Simulation summary

[PET-OMAD-S (machine-learned potential)] trigonal SiC [P3m1, #156] (remark: without LO-TO splitting): top optical phonon = 910 cm-1; vs observed: SiC (3C (zinc blende), F-43m): highest zone-centre phonon 797.5 cm⁻¹ (292 K, FTIR reflectance)
[r2SCAN+rVV10] cubic ordered Sr0.75Ca0.25Br2 [Pm-3m, #221] (remark: without LO-TO splitting): top optical phonon = 157 cm-1
[PBEsol] tetragonal MoTaW2 [P4mm, #99] (remark: without LO-TO splitting): top optical phonon = 248 cm-1
[PET-OMAD-S+D3(BJ) (machine-learned potential)] In2SeS [R3m] (remark: without LO-TO splitting): top optical phonon = 275 cm-1
[r2SCAN+rVV10] monoclinic KTa(PO4)2 [C2/m, #12] (remark: without LO-TO splitting): top optical phonon = 1299 cm-1
[PBEsol] hexagonal TiWAlC [P63mc, #186] (remark: without LO-TO splitting): top optical phonon = 705 cm-1
[PBEsol] V2CN [P-6m2] (remark: without LO-TO splitting): top optical phonon = 709 cm-1
[PBE] rock-salt ZrC [Fm-3m, #225] (remark: without LO-TO splitting): top optical phonon = 419 cm-1; vs observed: zone-centre TO phonon 13 THz (zone-centre optical mode, TO and LO not distinguished)
[r2SCAN] rhombohedral NaAgSc2S4 [R-3m, #166] (remark: without LO-TO splitting): top optical phonon = 373 cm-1
[r2SCAN] trigonal RuIrAgTi [P3m1, #156] (remark: without LO-TO splitting): top optical phonon = 219 cm-1
[r2SCAN+rVV10] orthorhombic HeAs2Se3 [Pmn21, #31] (remark: without LO-TO splitting): top optical phonon = 286 cm-1
[PBEsol] cubic perovskite CsCdCl3, at p = 0.5 GPa (remark: without LO-TO splitting): top optical phonon = 244 cm-1